rhombohedral As: calculated and measured properties

Entropy at 300 K: experiment: 35.1 J/(mol K) (standard entropy, 298.15 K, evaluated compilation); 35.2 J/(mol K) (standard entropy, grey, 298 K) | calculated: PET-OMAD-S (machine-learned potential) 36.15 J/(K mol As); PBEsol 36.39 J/(K mol As)
C12: experiment: 30.3 GPa (single crystal, ultrasonic pulse echo); 19.7 GPa (α-As) | calculated: PBEsol 44.8 GPa; PBE 37.31 GPa; LDA 44.11 GPa; r²SCAN+D3 48.1 GPa; PBE+D3 42.2 GPa; OFR2 40 GPa; r²SCAN+D4 47.2 GPa; HSE06+D3 44.8 GPa; MS2 45.7 GPa; vdW-DF-cx 42.7 GPa; rev-vdW-DF2 41.15 GPa; PET-OMAD-S (machine-learned potential) 45.92 GPa; PBE+D3(BJ) 35.12 GPa; optB88-vdW 42.1 GPa
Grüneisen parameter at 300 K: experiment: 1.5 (single crystal, 283 K, from measured thermal expansion) | calculated: PET-OMAD-S (machine-learned potential) 1.599; PBEsol 0.951